DFT results

Task: estimate the r2SCAN result for cesium lutetium fluoride (CsLuF4) (#67).
Answer: theoretical Eg^dir 6.88 eV

Task: estimate the r2SCAN+rVV10 result for Tl2SrGeS4 (Cc) (no spin).
Answer: theoretical Eg^dir 2.21 eV

Task: estimate the r2SCAN+rVV10 result for CoCuO5SrY (#99).
Answer: theoretical Eg^dir 0.69 eV

Task: estimate the HSE06 result for barium strontium sulfide (BaSr3S4) (#139).
Answer: theoretical Eg^dir 3.34 eV

Q: What does HSE06 give for beryllium silicate (Be2SiO4) (#122)?
A: The theoretical Eg^dir is 8.12 eV.
In the lab, Be2SiO4 (R-3) shows a band gap of 8.5 eV (single crystal, 300 K, estimate from VUV reflection and luminescence excitation spectra).

Task: estimate the r2SCAN+U result for Sr2BiFeO6 (R32).
Answer: theoretical Eg^dir 0.81 eV

Task: estimate the HSE06 result for Cs3SbS4 (Pnma).
Answer: theoretical Eg^dir 3.42 eV

Q: What does HSE06 give for chlorotrifluorosilane (SiClF3) (#160)?
A: The theoretical Eg^dir is 8.09 eV.

Task: estimate the HSE06 result for mercurous sulfate (Hg2SO4) (#15).
Answer: theoretical Eg^dir 4.21 eV

Q: What does r2SCAN give for gallium aluminum nitride (Ga3AlN4) (#6)?
A: The theoretical Eg^dir is 2.89 eV.
In the lab, Ga3AlN4 (alloy, P63mc) shows a band gap of 3.95 eV (film, 106 nm, 300 K, spectroscopic ellipsometry).

Task: estimate the PBE0 result for calcium hexafluorotitanate (CaTiF6) (#225).
Answer: theoretical Eg^dir 7.93 eV, D_calc 2.39 g/cm³ and formation energy ΔEcp relative to the most competing phases -70 meV per atom

Task: estimate the HSE06 result for silver lead fluoride (AgPbF3) (#161).
Answer: theoretical Eg^dir 4.57 eV

Task: estimate the HSE06 result for CaCuP (F-43m).
Answer: theoretical Eg^dir 1.85 eV

Task: estimate the r2SCAN result for CsMo2O8Sb (#27).
Answer: theoretical Eg^dir 2.94 eV

Q: What does HSE06 give for BiSiTe3 (R-3)?
A: The theoretical Eg^dir is 1.24 eV and the theoretical band gap in the presence of spin-orbit coupling is 0.40 eV.
In experiments on it, the band gap is 0.25 eV (infrared absorption edge).

Q: What does HSE06 give for lead cadmium fluoride (Pb2CdF6) (#71)?
A: The theoretical Eg^dir is 5.50 eV.

Q: What does HSE06 give for uranyl molybdate (UMoO6) (#11)?
A: The theoretical Eg^dir is 2.23 eV.

Task: estimate the HSE06 result for hafnium disulfide (HfS2) (#166).
Answer: theoretical Eg^dir 2.90 eV

Task: estimate the HSE06 result for AsRbSZr (#160).
Answer: theoretical Eg^dir 1.67 eV and D_calc 4.54 g/cm³

Q: What does r2SCAN+U give for praseodymium molybdenum oxide (PrMoO3) (#62) (remark: 4f levels left out)?
A: The theoretical Eg^dir is 2.98 eV.

Q: What does r2SCAN+U give for CsK2MoF6 (F-43m)?
A: The theoretical Eg^dir is 4.07 eV.

Task: estimate the HSE06 result for bismuth oxyfluoride (BiOF) (#62).
Answer: theoretical Eg^dir 4.63 eV
In the lab, BiOF (P4/nmm) shows a band gap of 3.6 eV (approximate value).

Task: estimate the r2SCAN+rVV10 result for RbMn2AsTe (I4mm).
Answer: theoretical Eg^dir 1.20 eV

Q: What does HSE06 give for lead bismuth oxyiodide (PbBiO2I) (#107)?
A: The theoretical Eg^dir is 3.08 eV, the D_calc is 8.45 g/cm³ and the formation energy ΔEcp relative to the most competing phases is 18 meV per atom.